DFT results

compound, space group, system, theory, remark, result, measured
B4PAsSb2, Pmm2, at 3 GPa, PBEsol, -, lowest optical phonon at the zone centre (negative if imaginary) 106.8 cm⁻¹; mean lattice thermal conductivity at 300 K 155.4 W/(m K); mean lattice thermal conductivity at 300 K with a single isotope of each element 185.1 W/(m K), -
Cd4MgSe5, No. 160, -2.4% (0001) biaxial strain, PBEsol, -, lowest optical phonon at the zone centre (negative if imaginary) 22.60 cm⁻¹, -
Ge5In2Sn3Sr4Zn6, No. 42, -, PET-MAD-S 1.6 (machine-learned potential), -, lowest optical phonon at the zone centre (negative if imaginary) 32.97 cm⁻¹, -
LuN2Ti, No. 166, -, HSE06, -, lowest optical phonon at the zone centre (negative if imaginary) 166.7 cm⁻¹, -
Fe3N, No. 182, -, r²SCAN, doubtful, lowest optical phonon at the zone centre (negative if imaginary) 82.05 cm⁻¹, -
CdPb2Se4Sn, No. 160, uniaxial strain ∥ [0001]: +0.8%, HSE06, -, lowest optical phonon at the zone centre (negative if imaginary) 24.65 cm⁻¹, -
LuZr3, No. 123, -, r²SCAN, -, lowest optical phonon at the zone centre (negative if imaginary) 59.28 cm⁻¹, -
Al2O4Sr, No. 62, -, PBEsol, -, lowest optical phonon at the zone centre (negative if imaginary) 103.1 cm⁻¹; mean electronic relative permittivity 3.692; long-wavelength refractive index (mean over directions) 1.921, "Al2O4Sr (P21): refractive index 1.649 (at 589 nm, least principal value)"
AlAsGaSb, No. 25, -, PBEsol, -, lowest optical phonon at the zone centre (negative if imaginary) 64.25 cm⁻¹; mean lattice thermal conductivity at 300 K 29.13 W/(m K); mean lattice thermal conductivity at 300 K with a single isotope of each element 29.55 W/(m K), -
cubic Al3Ti, -, "+4.5% shear, axes [110] and [001]", r²SCAN, -, lowest optical phonon at the zone centre (negative if imaginary) 263.9 cm⁻¹, -
scheelite-type BaMoO4, I41/a, -, r²SCAN, -, lowest optical phonon at the zone centre (negative if imaginary) 77.14 cm⁻¹; mean lattice thermal conductivity at 300 K 2.599 W/(m K); lattice thermal conductivity across the c axis at 300 K 2.770 W/(m K); lattice thermal conductivity along the c axis at 300 K 2.256 W/(m K); mean lattice thermal conductivity at 300 K with a single isotope of each element 2.618 W/(m K), -
IrMnRhV, No. 47, -, PET-OMat-S (machine-learned potential), -, lowest optical phonon at the zone centre (negative if imaginary) 117.6 cm⁻¹, -
L12 Ni3Pd, Pm-3m, -, EAM (force field), -, lowest optical phonon at the zone centre (negative if imaginary) 160.1 cm⁻¹, -
MgSnTa2, No. 123, -, PBEsol, -, lowest optical phonon at the zone centre (negative if imaginary) 120.8 cm⁻¹, -
La2FeIr4Sn3, P-4m2, -, PBEsol, -, lowest optical phonon at the zone centre (negative if imaginary) 42.01 cm⁻¹, -
Ga4Si, No. 87, -, PBEsol, -, lowest optical phonon at the zone centre (negative if imaginary) 55.45 cm⁻¹, -
AgAu2CaZn2, No. 164, -3% (0001) biaxial strain, MACE-MPA-0 (machine-learned potential), -, lowest optical phonon at the zone centre (negative if imaginary) 54.45 cm⁻¹, -
hafnon (HfO4Si), -, +1% (100) biaxial strain, PBEsol, -, lowest optical phonon at the zone centre (negative if imaginary) 146.1 cm⁻¹; mean lattice thermal conductivity at 300 K 16.56 W/(m K); lattice thermal conductivity across the c axis at 300 K 16.16 W/(m K); lattice thermal conductivity along the c axis at 300 K 17.38 W/(m K); mean lattice thermal conductivity at 300 K with a single isotope of each element 16.66 W/(m K), "unstrained HfO4Si (I41/amd): thermal conductivity 13.3 W/(m K) (polycrystal, 97.6% dense, 303 K, laser flash and hot disk), thermal conductivity 11 W/(m K) (polycrystal, 295 K)"
tetradymite (Bi2Te2S), R-3m, +1.12% shear strain between [1-100] and [0001], rVV10, -, lowest optical phonon at the zone centre (negative if imaginary) 34.79 cm⁻¹, -
ilmenite CdO3Sn, -, -, PBEsol, -, lowest optical phonon at the zone centre (negative if imaginary) 102.7 cm⁻¹; mean lattice thermal conductivity at 300 K 7.394 W/(m K); lattice thermal conductivity across the c axis at 300 K 8.245 W/(m K); lattice thermal conductivity along the c axis at 300 K 5.692 W/(m K); mean lattice thermal conductivity at 300 K with a single isotope of each element 7.490 W/(m K), -
Ta3AlC2, P63/mmc, at 8 GPa, r²SCAN, -, lowest optical phonon at the zone centre (negative if imaginary) 53.24 cm⁻¹, -
AuFeSb4, No. 10, -, PET-OMat-S (machine-learned potential), -, lowest optical phonon at the zone centre (negative if imaginary) 73.60 cm⁻¹, -
Fe3GaIn2, No. 123, -, LDA, doubtful: it relaxed to a cell whose proportions differ from the given one's by over 8%, lowest optical phonon at the zone centre (negative if imaginary) 101.0 cm⁻¹, -
RbC2N2Br, C2/m, -2.25% biaxial strain in the (001) plane, PBEsol, -, lowest optical phonon at the zone centre (negative if imaginary) -93.51 cm⁻¹; mean electronic relative permittivity 2.311; long-wavelength refractive index (mean over directions) 1.520, -